formula; space group; theory; remark; result; expt.
Ni₇Fe₅; C2/m; r2SCAN meta-GGA; -; "E above hull 46 meV/atom; cohesive energy 4.72 eV atom⁻¹; density of states at the Fermi level 0.64 per eV per atom; γ_bare 18.2 mJ/(mol K²); volumetric mass density 8.60 g cm⁻³"; -
Ag₂Cs₆O; P6₃mc; r2SCAN meta-GGA; -; "E above hull 79 meV/atom; cohesive energy 1.73 eV atom⁻¹; density of states at the Fermi level 0.49 per eV per atom; γ_bare 10.44 mJ/(mol K²); volumetric mass density 3.81 g cm⁻³"; -
SnNi₉Zr₂; P4/mmm; r2SCAN meta-GGA; -; "E above hull 23 meV/atom; cohesive energy 5.03 eV atom⁻¹; density of states at the Fermi level 0.16 per eV per atom; γ_bare 4.4 mJ/(mol K²); volumetric mass density 9.02 g cm⁻³; formation energy with SOC -0.323 eV atom⁻¹"; -
Sn₆EuNa₈; P2₁/m; r2SCAN meta-GGA; -; "E above hull 9 meV/atom; cohesive energy 2.35 eV atom⁻¹; density of states at the Fermi level 0.17 per eV per atom; γ_bare 6.1 mJ/(mol K²); volumetric mass density 3.70 g cm⁻³; formation energy with SOC -0.329 eV atom⁻¹"; -
PtBaSb; P6₃/mmc; r2SCAN+rVV10; -; "E above hull 7 meV/atom; cohesive energy 4.78 eV atom⁻¹; density of states at the Fermi level 0.90 per eV per atom; γ_bare 6.33 mJ/(mol K²); volumetric mass density 8.56 g cm⁻³; formation energy with SOC -1.034 eV atom⁻¹"; PtBaSb (P-6m2): Sommerfeld coefficient 6.87 mJ/(mol K²) (by heat capacity, on single crystals)
AlGaCu₂Fe₂Ti₂; P-4m2; r2SCAN meta-GGA; -; "E above hull 60 meV/atom; cohesive energy 4.37 eV atom⁻¹; density of states at the Fermi level 0.59 per eV per atom; γ_bare 11.20 mJ/(mol K²); volumetric mass density 6.81 g cm⁻³"; -
CaFe2Ge2; C2/m; r2SCAN meta-GGA; -; "E above hull 48 meV/atom; cohesive energy 4.14 eV atom⁻¹; density of states at the Fermi level 0.35 per eV per atom; γ_bare 4.15 mJ/(mol K²); volumetric mass density 5.75 g cm⁻³"; -
InCo₃C; Pm-3m; r2SCAN meta-GGA; -; "E above hull 98 meV/atom; cohesive energy 4.74 eV atom⁻¹; density of states at the Fermi level 0.36 per eV per atom; γ_bare 4.30 mJ/(mol K²); volumetric mass density 9.00 g cm⁻³"; -
Ir₄Sr₂Ge₃Sb; P-4m2; r2SCAN meta-GGA; -; "E above hull 72 meV/atom; cohesive energy 5.25 eV atom⁻¹; density of states at the Fermi level 0.45 per eV per atom; γ_bare 10.6 mJ/(mol K²); volumetric mass density 10.89 g cm⁻³; formation energy with SOC -0.602 eV atom⁻¹"; -
Np₂KCl₈; P-1; r2SCAN+rVV10; -; "E above hull 2 meV/atom; cohesive energy 4.29 eV atom⁻¹; density of states at the Fermi level 0.48 per eV per atom; γ_bare 12.5 mJ/(mol K²); volumetric mass density 4.77 g cm⁻³; formation energy with SOC -2.339 eV atom⁻¹"; -
Nb2Fe3Cu; P63/mmc; r2SCAN meta-GGA; -; "E above hull 19 meV/atom; cohesive energy 5.13 eV atom⁻¹; density of states at the Fermi level 0.83 per eV per atom; γ_bare 11.82 mJ/(mol K²); volumetric mass density 8.56 g cm⁻³"; -
Co₄MoTi₅; P4/mmm; r2SCAN meta-GGA; -; "E above hull 25 meV/atom; cohesive energy 5.12 eV atom⁻¹; density of states at the Fermi level 0.66 per eV per atom; γ_bare 15.4 mJ/(mol K²); volumetric mass density 6.85 g cm⁻³"; -
YZrS3; Pnma; r2SCAN meta-GGA; -; "E above hull 57 meV/atom; cohesive energy 5.81 eV atom⁻¹; density of states at the Fermi level 0.23 per eV per atom; γ_bare 2.75 mJ/(mol K²); volumetric mass density 4.58 g cm⁻³"; -
Co6CuGa5; Immm; r2SCAN meta-GGA; -; "E above hull 41 meV/atom; cohesive energy 3.99 eV atom⁻¹; density of states at the Fermi level 0.37 per eV per atom; γ_bare 10.4 mJ/(mol K²); volumetric mass density 9.11 g cm⁻³"; -
InIr₅Ti₄; P4/mmm; r2SCAN meta-GGA; -; "E above hull 107 meV/atom; cohesive energy 6.43 eV atom⁻¹; density of states at the Fermi level 1.01 per eV per atom; γ_bare 23.9 mJ/(mol K²); volumetric mass density 13.7 g cm⁻³; formation energy with SOC -0.745 eV atom⁻¹"; -
Pa₄ErO₁₀; I4/m; r2SCAN meta-GGA; 4f levels left out; "E above hull 0.0 meV/atom; density of states at the Fermi level 0.32 per eV per atom; γ_bare 11.2 mJ/(mol K²); volumetric mass density 10.43 g cm⁻³; net magnetic moment excluding 4f moments 3 μB per formula unit"; -
Zn₅FeZr₆; Immm; r2SCAN meta-GGA; -; "E above hull 35 meV/atom; cohesive energy 4.11 eV atom⁻¹; density of states at the Fermi level 0.62 per eV per atom; γ_bare 17.4 mJ/(mol K²); volumetric mass density 7.11 g cm⁻³"; -
Cr₂N (chromium heminitride); P2₁/c; r2SCAN meta-GGA; -; "E above hull 144 meV/atom; cohesive energy 4.35 eV atom⁻¹; density of states at the Fermi level 0.16 per eV per atom; γ_bare 1.11 mJ/(mol K²); volumetric mass density 6.23 g cm⁻³"; "Cr2N (P-31m): density 6.51 g/cm³ (X-ray density); Cr2N (hexagonal, P-31m): cohesive energy 4.78 eV per atom (atomization enthalpy at 298 K, thermochemical cycle)"
AlZnHf₄; C2/m; r2SCAN meta-GGA; -; "E above hull 31 meV/atom; cohesive energy 5.33 eV atom⁻¹; density of states at the Fermi level 0.56 per eV per atom; γ_bare 7.86 mJ/(mol K²); volumetric mass density 11.23 g cm⁻³; formation energy with SOC -0.245 eV atom⁻¹"; -
Ni₅SrB₂; Immm; r2SCAN meta-GGA; -; "E above hull 79 meV/atom; cohesive energy 4.89 eV atom⁻¹; density of states at the Fermi level 0.37 per eV per atom; γ_bare 6.96 mJ/(mol K²); volumetric mass density 7.13 g cm⁻³"; -
Sn₃Nb₂Ta₄C₃; C2/c; r2SCAN meta-GGA; -; "E above hull 90 meV/atom; cohesive energy 6.86 eV atom⁻¹; density of states at the Fermi level 0.36 per eV per atom; γ_bare 10.3 mJ/(mol K²); volumetric mass density 11.44 g cm⁻³; formation energy with SOC -0.422 eV atom⁻¹"; -
Pu₂DyBa₃O₉; P-3m1; r2SCAN meta-GGA; -; "E above hull 23 meV/atom; density of states at the Fermi level 0.74 per eV per atom; γ_bare 26.4 mJ/(mol K²); volumetric mass density 8.04 g cm⁻³; net magnetic moment excluding 4f moments 0.00 μB per formula unit"; -
Pd9Cu2Sb; P4/mmm; r2SCAN meta-GGA; -; "E above hull 38 meV/atom; cohesive energy 4.10 eV atom⁻¹; density of states at the Fermi level 0.78 per eV per atom; γ_bare 22.2 mJ/(mol K²); volumetric mass density 11.25 g cm⁻³; formation energy with SOC -0.161 eV atom⁻¹"; -
Sc3RhPt2Ga3; P-62m; r2SCAN meta-GGA; -; "E above hull 0.0 meV/atom; cohesive energy 5.24 eV atom⁻¹; density of states at the Fermi level 0.68 per eV per atom; γ_bare 14.40 mJ/(mol K²); volumetric mass density 9.11 g cm⁻³; formation energy with SOC -1.081 eV atom⁻¹"; -